crystal  symmetry  method  result  experimental value
tetragonal VPd$_{7}$  No. 139  r2SCAN  energy above hull 10 meV/atom; cohesive energy 4.35 eV/atom; states at Fermi level 1.09 per eV per atom; unenhanced Sommerfeld coefficient 20.56 mJ/(mol K²); density 11.24 g/cm³  -
monoclinic Zr$_{2}$VNi$_{4}$As$_{4}$  No. 6  r2SCAN  energy above hull 34 meV/atom; cohesive energy 4.92 eV/atom; states at Fermi level 0.35 per eV per atom; unenhanced Sommerfeld coefficient 9.2 mJ/(mol K²); density 7.56 g/cm³  -
PdCu6Au  P-6m2  r2SCAN  energy above hull 16 meV/atom; cohesive energy 3.92 eV/atom; states at Fermi level 0.27 per eV per atom; unenhanced Sommerfeld coefficient 5.04 mJ/(mol K²); density 11.19 g/cm³; formation energy with spin-orbit coupling -0.069 eV/atom  -
Zn2SiO4  R-3  first-order quasi-harmonic phonons in HSE06 (with r²SCAN's k-mesh correction)  mean linear thermal expansion at 300 K by HSE06 1.3 10⁻⁶/K; mean linear thermal expansion from 300 to 1000 K by HSE06 2.7 10⁻⁶/K; mean Grüneisen parameter at 300 K by HSE06 0.22; thermal pressure coefficient at 300 K by HSE06 0.51 MPa/K; Reuss bulk modulus at 300 K by HSE06 132.2 GPa; heat capacity at constant pressure at 300 K by HSE06 123.2 J/(mol K)  linear thermal expansion coefficient = 3.2 10⁻⁶/K (ceramic, 293 to 1273 K), Grüneisen parameter = 0.52 (willemite, high-temperature limit, thermal expansion), heat capacity = 121.3 J/(mol K) (willemite, 298 K)
SrSiO3  Pna21  r2SCAN  vibrational entropy (50 K) 8.5 J/(mol K); vibrational entropy (100 K) 28.0 J/(mol K); vibrational entropy (200 K) 66.0 J/(mol K); vibrational entropy (298 K) 97.0 J/(mol K); vibrational entropy (600 K) 167.0 J/(mol K); vibrational entropy (1000 K) 225.5 J/(mol K)  SrSiO3 (hexagonal): standard entropy = 97 J/(mol K)
monoclinic TlNiNpS$_{3}$  No. 11  r2SCAN  energy above hull 31 meV/atom; cohesive energy 4.50 eV/atom; states at Fermi level 0.20 per eV per atom; unenhanced Sommerfeld coefficient 2.82 mJ/(mol K²); density 6.55 g/cm³; formation energy with spin-orbit coupling -1.131 eV/atom  -
tetragonal Zr$_{4}$MoN$_{2}$  No. 139  r²SCAN, harmonic, at constant volume  harmonic heat capacity at 298 K by r2SCAN 151.2 J/(mol K)  -
orthorhombic CeAmPo$_{6}$  No. 38  r²SCAN+rVV10  cohesive energy 3.56 eV/atom; states at Fermi level 0.62 per eV per atom; unenhanced Sommerfeld coefficient 11.68 mJ/(mol K²); density 9.90 g/cm³; formation energy with spin-orbit coupling -0.777 eV/atom  -
wurtzite gallium(III) nitride (GaN)  -  PET-OMAD-S (machine-learned potential)  entropy at 298.15 K 33.80 J/(mol K)  standard entropy = 36.5 J/(mol K) (powder, 298 K, heat-capacity calorimetry)
LaNiIn  P-62m  r2SCAN  isochoric heat capacity (50 K) 39.0 J/(mol K); isochoric heat capacity (100 K) 62.1 J/(mol K); isochoric heat capacity (200 K) 71.1 J/(mol K); isochoric heat capacity (298 K) 73.2 J/(mol K); isochoric heat capacity (600 K) 74.4 J/(mol K); isochoric heat capacity (1000 K) 74.7 J/(mol K)  -
orthorhombic AgCuScSe$_{3}$  No. 63  r²SCAN+rVV10  energy above hull 97 meV/atom; cohesive energy 4.09 eV/atom; states at Fermi level 0.54 per eV per atom; unenhanced Sommerfeld coefficient 7.62 mJ/(mol K²); density 6.19 g/cm³  -
tetragonal Gd$_{9}$Bi$_{5}$O$_{5}$  No. 85  r2SCAN  energy above hull 0.0 meV/atom; cohesive energy 5.49 eV/atom; states at Fermi level 0.29 per eV per atom; unenhanced Sommerfeld coefficient 13.1 mJ/(mol K²); density 9.16 g/cm³; formation energy with spin-orbit coupling -2.220 eV/atom  -